DFT results

According to r2SCAN meta-GGA, stannite copper cobalt germanium sulfide has a calculated band gap of 0.68 eV.

According to r2SCAN meta-GGA, Pd substituting for Cu (site 2 of 2) in Cu2ZnGeTe4 in I-4 (1 in 8) has a substitution energy of 0.18 eV.

At the HSE06 hybrid DFT level, a neutral interstitial copper atom (Cu_i) in Pb5SSe2Te2 in C2/m (supercell size: 30 atoms) shows a calculated max. energy gap near EF of 0.911 eV and a calculated energy separation between the highest filled and lowest empty states of 0.000 eV.

At the r2SCAN+U level, RbNa7Co2O6 in C2/m (at 300 kelvin) shows a cutoff frequency for 50% of the phonon heat transport in 100 nm grains of 100 cm^-1 and a cutoff frequency for 90% of the phonon heat transport in 100 nm grains of 301 cm^-1.

In experiments on WSi2 (I4/mmm), the volume is 13.48 Å³/atom (diffraction). At the PET-OMat (a learned potential that was trained on PBE), at its own relaxed structure and not DFT's level, tetragonal tungsten disilicide shows a mean atomic volume of 13.7 Å³/atom.

According to r2SCAN meta-GGA, sodium cuprate(III) (NaCuO2) in C2/m (at 600 kelvin) has a cutoff frequency for 50% of the phonon heat transport in 100 nm grains of 134 cm^-1 and a cutoff frequency for 90% of the phonon heat transport in 100 nm grains of 323 cm^-1.

According to r2SCAN meta-GGA, Cs6H2ClF3 in C2/m has an electronic band gap at the r2SCAN level without SOC of 3.75 eV.

According to r2SCAN+rVV10, LaThN2I in P21/m has a calculated lowest direct energy gap with spin–orbit effects of 2.52 eV.

According to r2SCAN meta-GGA, Sr2In3 in Fdd2 has an elastic stiffness C11 of 58.2 GPa, an elastic stiffness C12 of 29.8 GPa, an elastic stiffness C13 of 16.5 GPa, an elastic stiffness C22 of 55.3 GPa, an elastic stiffness C23 of 23.2 GPa and an elastic stiffness C33 of 64.4 GPa.

According to HSE06 hybrid DFT, nickel niobate (NiNb2O6) in P-42_1m has a maximum local spin moment of 1.727 μ_B and an energy relative to the Cmmm ordering of -36.94 meV/atom.

According to r2SCAN meta-GGA, BiCu2O2(PO4) in Pnma has a closest P–O contact distance of 1.52 angstrom, a closest Cu–O contact distance of 1.92 angstrom and a closest Bi–O contact distance of 2.21 angstrom.

At the r2SCAN meta-GGA level, CaSe in P63/mmc shows a magnetic moment per atom of 0.00 Bohr magnetons per atom.

According to r2SCAN meta-GGA, NaGe3P3 in Pmc2_1 has a Pugh's ratio B/G of 1.62, a longitudinal speed of sound of 4.15 km/s, a vt of 2.41 km/s, a mean sound velocity vm of 2.68 km/s, a Debye temp. of 281 K and a lower limit of lattice thermal conductivity of 0.62 W m-1 K-1.

At the r2SCAN+rVV10 level, Sr2Pt in C2/m shows a ρλ along the worst axis of 42.4 ×10⁻¹⁶ Ω m².

At the r2SCAN+rVV10 level, Ca2CoCuO4 in Cmmm (remark: doubtful) shows a maximum local spin moment of 2.411 μ_B.

At the MACE-MPA-0+D3(BJ) (machine-learned potential) level, Ga7AlTe3Se5 in P3m1 shows a Voigt–Reuss–Hill shear modulus of 18.89 GPa, an E_VRH of 47.78 GPa, an elastic constant C11 of 74.32 GPa, an elastic constant C12 of 22.49 GPa, an elastic constant C13 of 17.52 GPa and an elastic constant C33 of 48.64 GPa.

At the HSE06 hybrid DFT level, a native sulfur interstitial (S_i) in HgBeS2 in I-42d shows a double donor level (+2/+1) above Ev of 0.52 eV, a double donor level (+2/+1) below Ec of 1.98 eV, a donor level (+1/0) above Ev of 0.86 eV and a donor level (+1/0) below Ec of 1.63 eV.

According to r2SCAN meta-GGA, Sr3P6O6N8 in P-3 has an rms thermal displacement of N atoms parallel to c at 298 K of 0.083 angstrom and a root mean square atomic displacement (N, ⊥ c, 298 K) of 0.076 angstrom.

According to r2SCAN+rVV10, lanthanum fluoride selenide (LaSeF) in Pnma has a hole effective mass along the a axis of 0.92 m_0, a hole effective mass along the b axis of 3.7 m_0 and a mh* (∥ c) of 4.0 m_0.

In experiments on SiO2 (amorphous), the mean surface energy is 0.259 J/m² (296 K, heat of solution). At the r2SCAN meta-GGA level, the (100) surface of SiO2 in Ibam shows a surface formation energy of 1.41 J/m2.

At the r2SCAN meta-GGA level, Sr2PtAu in P4/mmm shows a closest Sr–Pt contact distance of 3.18 angstrom and a closest Sr–Au contact distance of 3.29 angstrom.

At the r2SCAN+rVV10 level, TmTl(110) (Pm-3m) deposited on La2O3(110) (Ia-3) (remark: this method failed a lab check: work of separation) shows a work of separation of 1.51 J/m2.

According to DFT (PBEsol), aluminum-site nickel (Ni_Al) in YPd5Al2 in Fmmm (substitution level 1/8) has a substitution energy of 2.04 eV.

At the r2SCAN+rVV10 level, the (101) surface of BiInTe in Pnma (ending in Te over InTe) shows a calculated surface band gap of 0.63 eV.